DFT results

Calculations on the (11-20) surface of BaSi2 in P6/mmm, #191 (d_slab = 16.4 Å) with DFT (PBEsol) yield an electron work function of 3.11 eV.

Calculations on Bi substituting for Se in a sheet of In3AlGa2S3Se3 (1 in 9) with DFT (PBE) yield an electron work function of 4.84 eV.

With DFT (PBE), we obtain for the (001) surface of ordered RuGe0.5Si0.5 in P21, #4 (d_slab = 9.7 Å) an electron work function of 4.53 eV.

Calculations on the (110) surface of bcc Fe in Im-3m, #229 (d_slab = 22.0 Å) with DFT-LDA yield an electron work function of 5.12 eV. In the lab, it shows a work function of 5.12 eV ((110) face).